Calculated properties

C12H16N2O4 [P-1] by HSE → computed minimum direct band gap 2.59 eV, computed band gap with SOC 2.59 eV
Sn(OH)Br [C2/m] by HSE → computed minimum direct band gap 2.84 eV, computed band gap with SOC 2.77 eV, computed smallest direct gap including spin–orbit coupling (SOC) 2.80 eV
Na2UPuN4 [P2/m] by HSE → computed minimum direct band gap 1.91 eV
diniobium pentoxide [P2_12_12_1] by HSE → computed minimum direct band gap 4.61 eV, computed band gap with SOC 4.56 eV; vs measured: Nb2O5 (Pbam): band gap 3.35 eV (powder, diffuse reflectance); Nb2O5 (orthorhombic, Pbam): band gap 3.5 eV
sodium titanium chloride (Na5TiCl8) [Cmmm] by HSE → computed minimum direct band gap 2.85 eV
cesium strontium plutonium bromide (CsSrPuBr6) [P-31c] by HSE → computed minimum direct band gap 3.59 eV
K2Co(NO2)2Cl2 [P-1] by HSE → computed minimum direct band gap 3.59 eV
Ca4MgCdNiS7 [R3m] by HSE → computed minimum direct band gap 2.66 eV
cupric selenate [Pnma] by HSE → computed minimum direct band gap 4.00 eV
Sr3Ti2O5F4 [I4/mmm] by GW (G₀W₀@r2SCAN) → computed minimum direct band gap 4.24 eV, quasiparticle renormalization factor Z at the VBM 0.73, spectral weight of the quasiparticle peak at the CBM 0.75, computed band gap with SOC 3.52 eV, computed smallest direct gap including spin–orbit coupling (SOC) 4.22 eV; vs measured: band gap 3.51 eV (powder, 295 K, diffuse reflectance)
LiLa2CrO6 [P-1] by HSE → computed minimum direct band gap 2.32 eV
calcium lanthanum palladium oxide (CaLa2PdO6) [P2_1/c] by r²SCAN → computed minimum direct band gap 2.28 eV
silver lead protactinium sulfide (AgPb2PaS5) [Cmc2_1] by HSE → computed minimum direct band gap 2.27 eV, computed band gap with SOC 1.76 eV, computed smallest direct gap including spin–orbit coupling (SOC) 1.94 eV
scandium selenide (ScSe2) [C2/m] by HSE → computed minimum direct band gap 2.03 eV, computed band gap with SOC 1.91 eV
Zn(OTf)2 [R-3] by HSE → computed minimum direct band gap 8.33 eV, computed band gap with SOC 8.14 eV
lanthanum nickel manganese oxide [P321] by r2SCAN+U → computed minimum direct band gap 1.75 eV
strontium lutetium sulfide (SrLu2S4) [Pnma] by HSE → computed minimum direct band gap 2.71 eV
RbH2PO3 [P21/c] by r²SCAN → computed minimum direct band gap 7.10 eV
Ca2Al2SnSi6O18(OH)2·2H2O [P2_1/c] by HSE → computed minimum direct band gap 6.55 eV, computed band gap with SOC 6.42 eV, computed smallest direct gap including spin–orbit coupling (SOC) 6.55 eV
EuGaTeO6 [P312] by HSE → computed minimum direct band gap 3.31 eV
hafnium carbodiimide [Pbcn] by HSE → computed minimum direct band gap 4.14 eV
SrCu2GeS4 [P3_221] by HSE → computed minimum direct band gap 2.45 eV, computed band gap with SOC 2.37 eV; vs measured: SrCu2GeS4 (trigonal): band gap 2.8 eV
sodium niobium sulfide (NaNbS2) [P6_3/mmc] by HSE → computed minimum direct band gap 1.84 eV, computed band gap with SOC 1.10 eV, density 4.24 g cm⁻³, energy above the convex hull of competing phases -55 meV per atom
mercury palladium fluoride (Hg2PdF4) [Immm] by r2SCAN+rVV10 → computed minimum direct band gap 1.93 eV, computed band gap with SOC 1.64 eV